At the a learned potential, harmonic, at constant volume, on a structure that the potential relaxed and DFT didn't level, Pb3GeS4 (space group P-1) shows a harmonic heat capacity at 298 K by a learned potential of 189.6 J/(mol K).
According to r2SCAN, harmonic, Ba2Pb (space group Pnma, No. 62) (element: Ba) has a ratio of the lowest phonon gap's upper edge to its lower (1 if there is no gap) by r2SCAN of 1, a zero-point energy by r2SCAN of 11.6 meV per atom, a vibrational entropy at 298 K by r2SCAN of 171.0 J/(mol K), a mean frequency of Ba's vibrations by r2SCAN of 65 cm⁻¹, a mean force constant of Ba by r2SCAN of 39 N/m and a root-mean-square displacement of Ba along one axis at 0 K by r2SCAN of 0.0477 Å.
According to PET-OMAD-S (machine-learned potential), wurtzite InN has an entropy at 298.15 K of 46.72 J/(mol K). Experimentally, InN (P63mc) has a standard entropy of 43.5 J/(mol K) (hexagonal, 298 K).
According to PBEsol, harmonic, K2Ti(BO3)2 (space group R-3m, No. 166) has a ratio of the lowest phonon gap's upper edge to its lower (1 if there is no gap) by PBEsol of 1.14, a zero-point energy by PBEsol of 86.4 meV per atom and a vibrational entropy at 298 K by PBEsol of 201 J/(mol K).
According to PBEsol, harmonic, eta-MgZn2 has a ratio of the lowest phonon gap's upper edge to its lower (1 if there is no gap) by PBEsol of 1, a zero-point energy by PBEsol of 28.7 meV per atom and a vibrational entropy at 298 K by PBEsol of 104.4 J/(mol K).
According to PET-OMat, harmonic (on a structure that the potential relaxed and DFT didn't), La7Pt4As6 (space group R-3m, No. 166) has a ratio of the lowest phonon gap's upper edge to its lower (1 if there is no gap) by a learned potential of 1, a zero-point energy by a learned potential of 20.6 meV per atom, a vibrational entropy at 298 K by a learned potential of 734 J/(mol K) and a harmonic heat capacity at 298 K by a learned potential of 413 J/(mol K).
According to DFT-PBEsol, Mg2AgPdSb2 (space group P-4m2, No. 115) has a mean linear thermal expansion coefficient at 300 K of 14.20 10⁻⁶/K, a mean Grüneisen parameter at 300 K of 1.765, a heat capacity at constant pressure at 300 K of 147.30 J/(mol K) and an entropy at 298.15 K of 220.98 J/(mol K).
According to DFT-PBEsol, galena (PbS) (space group Fm-3m, No. 225) (at 1 GPa) has a mean linear thermal expansion coefficient at 300 K of 16.27 10⁻⁶/K, a mean Grüneisen parameter at 300 K of 1.986, a heat capacity at constant pressure at 300 K of 49.60 J/(mol K) and an entropy at 298.15 K of 86.96 J/(mol K). Experimentally, PbS (NaCl type, Fm-3m) at ambient pressure has a Grüneisen parameter of 2. Experimentally, PbS (cubic, Fm-3m) at ambient pressure has a standard entropy of 91.3 J/(mol K) (298 K). Experimentally, PbS (galena, Fm-3m) at ambient pressure has a linear thermal expansion coefficient of 20.14 10⁻⁶/K (313 K) and a heat capacity of 49.6 J/(mol K) (273 K).
According to DFT-PBEsol, rock salt LiCl has a mean linear thermal expansion coefficient at 300 K of 40.93 10⁻⁶/K, a heat capacity at constant pressure at 300 K of 48.96 J/(mol K) and an entropy at 298.15 K of 57.28 J/(mol K). Experiment gives it a linear thermal expansion coefficient of 43 10⁻⁶/K (273 K), a heat capacity of 48 J/(mol K) (298.15 K, evaluated compilation) and a standard entropy of 59.3 J/(mol K) (cubic, 298 K).
According to r2SCAN+U, harmonic, CaNiF6 (space group R-3, No. 148) has a ratio of the lowest phonon gap's upper edge to its lower (1 if there is no gap) by r2SCAN+U of 1.06, a zero-point energy by r2SCAN+U of 59.7 meV per atom and a vibrational entropy at 298 K by r2SCAN+U of 181.6 J/(mol K).
At the PBEsol, harmonic level, ThSn2 (space group Cmcm, No. 63) shows a vibrational entropy at 298 K by PBEsol of 132.9 J/(mol K), a lowest phonon among the waves that double the cell (negative if imaginary) by PBEsol of 40 cm⁻¹, a highest phonon at Γ without the LO shift by PBEsol of 158 cm⁻¹, a mean phonon frequency by PBEsol of 102 cm⁻¹, a zero-point energy by PBEsol of 19.0 meV per atom and a ratio of the lowest phonon gap's upper edge to its lower (1 if there is no gap) by PBEsol of 1.
At the DFT-PBE level, rock salt RbCl (space group Fm-3m, No. 225) shows a mean linear thermal expansion coefficient at 300 K of 41.41 10⁻⁶/K, a mean Grüneisen parameter at 300 K of 1.628, a heat capacity at constant pressure at 300 K of 52.10 J/(mol K) and an entropy at 298.15 K of 98.32 J/(mol K). Experimentally, RbCl (Fm-3m) has a linear thermal expansion coefficient of 38.13 10⁻⁶/K (powder, 293 to 463 K, X-ray diffraction), a Grüneisen parameter of 0 (rocksalt, low-temperature limit), a heat capacity of 51.2 J/(mol K) (298 K) and a standard entropy of 95.9 J/(mol K) (298 K).